Calculated properties

When Y$_{11}$Rh$_{4}$Zn$_{9}$ in Cmmm, No. 65 is calculated with r2SCAN, the ⟨q$_{Bader}$⟩(Y) is 1.52 e, the ⟨q$_{Bader}$⟩(Rh) is -1.69 e and the ⟨q$_{Bader}$⟩(Zn) is -1.10 e.

When I on Se's site in Ag2PSe3 in P212121 (site 4a at 0.21 0.88 0.74, in the growth that favours it most) is calculated with r²SCAN with HSE06 band edges, the E$_{f}$(q = +1, E$_{F}$ = E$_{VBM}$) is 1.00 eV, the E$_{f}$(q = 0, E$_{F}$ = E$_{VBM}$) is 1.75 eV and the E$_{f}$(q = -1, E$_{F}$ = E$_{VBM}$) is 2.75 eV.

When Hf$_{6}$MnRu$_{5}$ in Immm, No. 71 is calculated with r2SCAN, the interband contribution to ε$_{2}$ at 0.5 eV is 17, the interband contribution to ε$_{2}$ at 0.75 eV is 9.1, the interband contribution to ε$_{2}$ at 1 eV is 11, the interband contribution to ε$_{2}$ at 1.25 eV is 17, the interband contribution to ε$_{2}$ at 1.5 eV is 20 and the interband contribution to ε$_{2}$ at 2 eV is 26.

When Ca$_{6}$Pt$_{5}$Au in Immm, No. 71 is calculated with r2SCAN, the density of states at the Fermi level with spin-orbit coupling is 0.17 per eV per atom.

When electrons in Ag3BO3 in R-3c is calculated with r²SCAN+SOC, the Seebeck coefficient S at T = 900 K and doping concentration 1e+18 cm⁻³ is -561 μV/K, the Seebeck coefficient S at T = 900 K and doping concentration 1e+19 cm⁻³ is -373 μV/K and the Seebeck coefficient S at T = 900 K and doping concentration 1e+20 cm⁻³ is -186 μV/K.

We ran r²SCAN+U on Zn2Ni11O13 in Immm and found that its max. atomic moment is 1.67 Bohr magnetons, its magnetization is 0.00 T and its energy of the lowest non-ferromagnetic order relative to the ferromagnetic state is -95 meV per magnetic atom.

When HfTiRh in I4mm, No. 107 is calculated with r2SCAN, the g(E$_{F}$) is 0.58 per eV per atom.

When CaPdIn in Pnma, No. 62 is calculated with r2SCAN, the resistivity temperature coefficient α at 300 K is 0.35 % per K, the electrical resistivity at 77 K is 3.7 μΩ cm, the ρ$_{wire}$ (8 nm, 300 K, best of three axes) is 22 μΩ cm, the current-weighted MFP at 300 K is 9.8 nm, the Drude scattering time τ at 300 K is 14 fs and the Wiedemann–Franz estimate of κ$_{e}$ at T = 300 K is 40 W/(m·K).

When TaNb$_{2}$Se$_{6}$H$_{3}$ in Cm, No. 8 is calculated with rev-vdW-DF2, the harmonic mean of the directional hole effective masses is 1.405 m_e and the energy relative to the composition-weighted average of TaSe$_{2}$H and NbSe$_{2}$H in their R3m forms is -0.686 meV atom⁻¹.

When the (001) surface plane of Ca$_{2}$MgO$_{3}$ in Immm, No. 71 (thickness t = 9.8 Å) is calculated with SevenNet-l3i5+D3(BJ) (machine-learned potential), the surface energy γ is 1.72 J m⁻².

We ran PET-MAD-S 1.6 (machine-learned potential) on CdThF6 in Fm-3m and found that its Hill-averaged shear modulus G$_{H}$ is 18.82 GPa, its Young's modulus (Voigt–Reuss–Hill average) is 51.76 GPa, its elastic stiffness c11 is 159.8 GPa, its elastic stiffness c12 is 23.87 GPa, its elastic stiffness c44 is 4.77 GPa and its Poisson's ratio (Voigt–Reuss–Hill average) is 0.375.

When La$_{3}$Ge$_{3}$Si in Imm2, No. 44 is calculated with r2SCAN, the principal EFG component V$_{zz}$ at the Si site is -4.55 ×10²¹ V/m² and the quadrupole asymmetry parameter for silicon is 0.06.

When Ge$_{5}$C$_{3}$ in P$\bar{4}$3m, No. 215 is calculated with PBEsol (remark: without LO-TO splitting), the maximum zone-center phonon frequency (no LO-TO splitting) is 611 cm-1.

We ran r²SCAN+rVV10 on the (111) surface plane of antiperovskite Sr$_{3}$PbO in Pm$\bar{3}$m, No. 221 (O termination above Sr$_{3}$Pb) and found that its electron work function is 3.65 eV.

We ran PET-OMAD-S (machine-learned potential) on Nb3Ru6InGa2 in Immm and found that its enthalpy of formation is -0.41 eV/atom.

When NbWAl in Cmcm, No. 63 is calculated with PET-OMat-S (machine-learned potential) (remark: without LO-TO splitting), the maximum zone-center phonon frequency (no LO-TO splitting) is 334 cm-1.

We ran PBEsol on Ag$_{3}$Cu$_{4}$ in I4/mmm, No. 139 and found that its enthalpy of formation is 0.05 eV/atom.

We ran HSE06+SOC on electrons in ZrOsSi in Pnma and found that its Seebeck coefficient S at T = 300 K and doping concentration 1e+18 cm⁻³ is 62 μV/K, its Seebeck coefficient S at T = 300 K and doping concentration 1e+19 cm⁻³ is -4 μV/K, its Seebeck coefficient S at T = 300 K and doping concentration 1e+20 cm⁻³ is -191 μV/K and its Seebeck coefficient S at T = 300 K and doping concentration 1e+21 cm⁻³ is -96 μV/K.

When C$_{9}$H$_{11}$O$_{3}$N in P1, No. 1 is calculated with r²SCAN+rVV10, the average Bader volume of C is 9.4 Å³, the average Bader volume of H is 5.6 Å³, the average Bader volume of O is 16.0 Å³ and the average Bader volume of N is 14.4 Å³.

When YMnGe3 in P63/mmc is calculated with r2SCAN, the interband contribution to ε$_{2}$ at 3 eV is 20 and the interband contribution to ε$_{2}$ at 5 eV is 9.5.

When FeRu$_{2}$Al in R$\bar{3}$m, No. 166 is calculated with AM05, the magnetic moment is 0.00 μB/atom.

In experiments on NiWO4 (P2/c), the optical gap is 3.0 eV (from a Tauc plot that assumes an indirect gap, at room temperature, by optical absorption, on a platelet of compacted powder). We ran r²SCAN+U+rVV10 on NiWO4 in P2/c and found that its computed bandgap is 3.12 eV.

When WFe$_{2}$Pt in I$\bar{4}$m2, No. 119 is calculated with r2SCAN, the ρλ figure of merit along the worst transport axis is 17.0 ×10⁻¹⁶ Ω m² and the transport spin polarization P$_{t}$ is -38 %.

We ran PBEsol on ordered Rb$_{0.5}$Li$_{0.5}$GaS$_{2}$ in I$\bar{4}$, No. 82 (+3% biaxial strain parallel to (100), zero out-of-plane strain) and found that its frequency of the lowest Γ-point optical mode (negative values denote imaginary frequencies) is -44.68 cm-1.